formula  symmetry  system  theory  result  experiment
NbOI2  C2  sheet, 2 layers  PET-OMAD-S+D3(BJ) (machine-learned potential)  cleavage energy 0.46 J/m2  -
half-Heusler GeHfPt  #216  -  WC  hole mass (harmonic mean over directions) 0.327 m_e  -
NaNbRbSe₂  #156  -  PET-OMat-S (machine-learned potential)  shear modulus (Hill average) 7.82 GPa; Young's modulus (Hill average) 21.01 GPa; elastic constant C11 42.74 GPa; elastic constant C12 17.63 GPa; elastic constant C13 10.57 GPa; elastic constant C33 38.94 GPa  -
TlScS2  P63/mmc  (11-20) surface, against: TiO2  HSE06, with the vacuum from r2SCAN+rVV10  surface ionisation energy by HSE06 4.38 eV; surface electron affinity by HSE06 2.93 eV  -
KPS₄Zn  #23  -  r2SCAN+rVV10  volume 24.8 Å³/atom  -
KFeO2  P3121  -  DFT-HSE06  volume 15.9 Å³/atom  KFeO2 (Pbca): volume = 15.55 Å³/atom (diffraction)
GeRb₂S₃  #12  -  the Bethe-Salpeter equation (on r2SCAN's bands)  binding energy of the lowest singlet exciton by the Bethe-Salpeter equation 1.226 eV; height of the first bright exciton above the lowest singlet 703 meV; separation of the lowest singlet from the first that isn't dark 402 meV; total oscillator strength of the first bright exciton 0.32 per nm³; best-polarised oscillator strength of the first bright exciton 1.0 per nm³; height of the lowest singlet exciton above the lowest triplet 206.9 meV  -
MgO₅Te₂  #60  -  DFT-HSE06  calculated band gap 3.37 eV  -
Np₃Pb₂Ru₄Zr₃  #123  -  DFT-PBE  density 11.90 g/cm³; energy above competing phases 90 meV/atom; cohesive energy 5.83 eV/atom; states at Fermi level 1.41 per eV per atom  -
Cl₂Ge₂S  #63  gap: own, wavelength: 589, thickness: 500  r2SCAN with independent particles and r2SCAN's gap  electronic permittivity by independent particles 6.62  -
ordered Ta₀.₅Nb₀.₅Mo  #225  -  DFT-PBEsol  lowest optical phonon at the zone centre (negative if imaginary) 190.2 cm⁻¹; electron-phonon coupling constant λ 0.264; electrons' mean free path at 300 K 16.41 nm  -
Ce3N4  R-3m  temperature: 300  Boltzmann equation in PET-OMat, on a structure that the potential relaxed and DFT didn't  mean lattice thermal conductivity at 300 K by the Boltzmann equation in a learned potential 4.28 W/(m K); lattice thermal conductivity in its best direction at 300 K by the Boltzmann equation in a learned potential 4.62 W/(m K); lattice thermal conductivity in its worst direction at 300 K by the Boltzmann equation in a learned potential 3.59 W/(m K); ratio of the best direction's lattice thermal conductivity to the worst's at 300 K by the Boltzmann equation in a learned potential 1.29; mean lattice thermal conductivity with one isotope of each element at 300 K by the Boltzmann equation in a learned potential 4.28 W/(m K); mean width of the phonons, as a share of their frequency, at 300 K by the Boltzmann equation in a learned potential 4.3 %  -
Au₂InLa₂  #127  -  DFT-r2SCAN  shear modulus 24 GPa; Young's modulus 65 GPa  -
S₁₃Sb₆Tl₇  #148  -  r2SCAN+rVV10  density 6.40 g/cm³; energy above competing phases 33 meV/atom; cohesive energy 3.20 eV/atom; states at Fermi level 0.31 per eV per atom  -
Bi₂LaPd  #129  -  r2SCAN+rVV10  highest plasma frequency of any direction 4.31 eV; difference between the highest and the lowest plasma frequency 1.87 eV  -
CaLa₂O₆Sn  #148  -  DFT-r2SCAN  mean electron mass 0.87 m_e  -